(0001) Hf5Ge3 surface (P63/mcm, No. 193) by r²SCAN => work function 3.45 eV
(211) CsSbCl3 surface (Pm-3m, No. 221) by r2SCAN+rVV10 => work function 4.15 eV
Ta6Mo5Fe (Immm), (101) surface by r²SCAN => work function 4.08 eV
Cr3BeSiB4 (Imm2), (110) surface, no spin by PBEsol => work function 4.89 eV
(010) Ta3W surface (Immm, No. 71) by r²SCAN => work function 4.84 eV
(100) TaNi2Ru surface (Ama2, No. 40), nonmagnetic calculation by r²SCAN => work function 4.86 eV
CaZnIn4, (110) film, about 13 Å thick (on the ordered crystal's own axes), with Li for the outermost Ca by r²SCAN => work function 4.00 eV
Sc6NiTe2 (P-62m), (10-10) surface, ending in Sc over Te by r²SCAN => work function 3.36 eV
(001) double perovskite Ca2FeReO6 surface, terminated by Ca2O2 over 2 O by r²SCAN => work function 2.41 eV
(110) La4SnBi2 surface (I-42d, No. 122), terminated by La over Bi by r2SCAN+rVV10 => work function 3.05 eV
La3In5 (Cmcm), (001) surface, ending in half a plane of In over 2 La by r²SCAN => work function 3.05 eV
NdOs4P12 (Im-3), (211) surface, ending in P over P and NdOs2 by r²SCAN => work function 4.34 eV
diyttrium carbide (Y2C) (P-3m1, No. 164), (0001)-oriented surface, terminated by Y over C by r2SCAN+rVV10 => work function 3.64 eV [measured: Y2C (R-3m): work function = 2.9 eV (polycrystal, photoelectron spectroscopy)]
(101) Sr5Ca surface (P4/mmm, No. 123), d_slab = 13.2 Å by HSE06 => work function 2.48 eV
tsumoite (bismuth monotelluride), (0001)-oriented surface, terminated by Te over Bi, Te, Bi, Te and Bi by r2SCAN+rVV10 => work function 4.63 eV
(201) β1-NiZn surface (P4/mmm, No. 123), nonmagnetic calculation by r²SCAN => work function 4.33 eV
(100) ordered Sn0.125Ge0.875 surface (P-43m, No. 215), terminated by SnGe over 2 Ge by r²SCAN => work function 4.63 eV
(100) CaIrSn3 surface (I4mm, No. 107), d_slab = 4.7 Å by HSE06 => work function 4.05 eV
(110) L21 GdCu2In surface, d_slab = 7.0 Å by r²SCAN => work function 3.58 eV
(101) MgPt5P surface (P4/mmm, No. 123), terminated by Pt over Pt and Pt by r²SCAN => work function 4.93 eV
(102) Cu2AuAsTe4 surface (I-42m, No. 121) by r2SCAN+rVV10 => work function 5.06 eV
(11-20) Ti10GeSb6 surface (P-31m, No. 162) by r²SCAN => work function 4.29 eV
(100) SrMgSi2 surface (Pnma, No. 62), terminated by Si over Sr by r²SCAN => work function 3.94 eV
VIr2Al8 (Immm), (123) surface, ending in VIr2Al8 over VIr2Al8 by r²SCAN => work function 4.57 eV